{"compound": "K3RbCl8F4", "space_group": "I4/mmm", "method": "r²SCAN", "remark": "doubtful", "directionally averaged hole effective mass (harmonic mean) [mₑ]": 2.186}
{"compound": "HgCd3Br8", "space_group": "R-3m", "method": "r2SCAN+rVV10", "hull distance [meV per atom]": 6, "cohesive energy [eV per atom]": 2.30, "D_calc [g/cm^3]": 5.62, "DFT+SOC formation energy [eV per atom]": -0.910}
{"compound": "SrYCuTe₃", "space_group": "Cmcm, #63", "method": "HSE06 with spin–orbit coupling", "intrinsic Seebeck coefficient along the a axis at 600 K [uV/K]": -206, "intrinsic Seebeck coefficient along the a axis at 900 K [uV/K]": -190, "thermoelectric power of the undoped crystal parallel to the b axis at 600 K [uV/K]": -82, "thermoelectric power of the undoped crystal parallel to the b axis at 900 K [uV/K]": -40, "c-axis Seebeck coefficient αc (undoped, T = 600 K) [uV/K]": 423, "c-axis Seebeck coefficient αc (undoped, T = 900 K) [uV/K]": 302}
{"compound": "Cu₂O(SeO₃)-II", "system": "at 300 K", "method": "r²SCAN", "lattice thermal conductivity [W/m·K]": 3.7, "isotopically pure lattice thermal conductivity [W/m·K]": 3.8, "polycrystalline lattice thermal conductivity (100 nm grain size) [W/m·K]": 2.5, "lattice thermal diffusivity αL [mm²/s]": 1.5, "isochoric heat capacity Cv [MJ/(m³ K)]": 2.54, "anharmonic phonon linewidth as a percentage of phonon frequency (weighted by heat capacity)": 1.8}
{"compound": "Ba₂SiTe₂S₂", "space_group": "P2₁/m, #11", "method": "r2SCAN+rVV10", "specific isochoric heat capacity cv at T = 298 K [J g⁻¹ K⁻¹]": 0.259}
{"compound": "CrRh₈", "space_group": "I4/mmm, #139", "method": "r²SCAN", "G [GPa]": 153, "Young's modulus [GPa]": 383, "Poisson's ratio": 0.25, "D_calc [g/cm^3]": 11.8, "bulk modulus B [GPa]": 251, "universal anisotropic index": 0.35}
{"compound": "V₄O₉", "space_group": "Pnma, #62", "system": "+1.5% uniaxial strain along [010]", "method": "MACE-MPA-0 (machine-learned potential)", "V/N [Å3/atom]": 12.2, "experiment": "unstrained V4O9 (Pnma): volume = 11.76 Å³/atom (diffraction)"}
{"compound": "CTl₄Cl₆O", "space_group": "R3m, #160", "method": "r2SCAN+rVV10", "calculated minimum direct band gap [eV]": 1.220}
{"compound": "Pb₄Cd₂Se₅S", "space_group": "C2/m, #12", "method": "HISS", "calculated band gap [eV]": 1.04}
{"compound": "4H-SiC with an amorphous La₀.₆Zr₀.₄O₁.₂₄N₀.₃₁ overlayer", "method": "r2SCAN with hybrid band edges", "remark": "a learned potential made the glass", "ΔEv (barrier for holes) [eV]": 0.741}
{"compound": "C₁₅H₁₁ClN₂O₃", "space_group": "P1̄, #2", "method": "r2SCAN+rVV10", "2p-projected electron count per C site in the occupied bands": 2.6, "band center ε_2p − E_VBM of occupied C states [eV]": -4.82, "1s-projected electron count per H site in the occupied bands": 0.7, "band center ε_1s − E_VBM of occupied H states [eV]": -5.03, "2p-projected electron count per O site in the occupied bands": 4.4, "band center ε_2p − E_VBM of occupied O states [eV]": -3.76}
{"compound": "MgSeO₃·2H₂O", "space_group": "P2₁/c, #14", "method": "r²SCAN", "static relative permittivity": 5.9}
{"compound": "RhSi3", "space_group": "C2/c", "method": "r²SCAN", "net spin moment [μB/atom]": 0.00}
{"compound": "Ca₂NF", "space_group": "I4₁/amd, #141", "method": "r²SCAN", "G [GPa]": 53.7, "Young's modulus [GPa]": 130, "Poisson's ratio": 0.21, "D_calc [g/cm^3]": 3.07, "bulk modulus B [GPa]": 69.8, "universal anisotropic index": 0.53}
{"compound": "MgSnTe₂", "space_group": "R3̄m, #166", "method": "r2SCAN+rVV10", "electronic DOS at the Fermi energy [per eV per atom]": 0.023}
{"compound": "(110) α-Mg₂P₂O₇ surface", "system": "outermost layer O, subsurface 3 O", "method": "r²SCAN", "unoccupied surface-state position below the conduction band edge [eV]": 0.42, "isotropic part of the surface stress tensor (positive for tension) [N/m]": 2.3}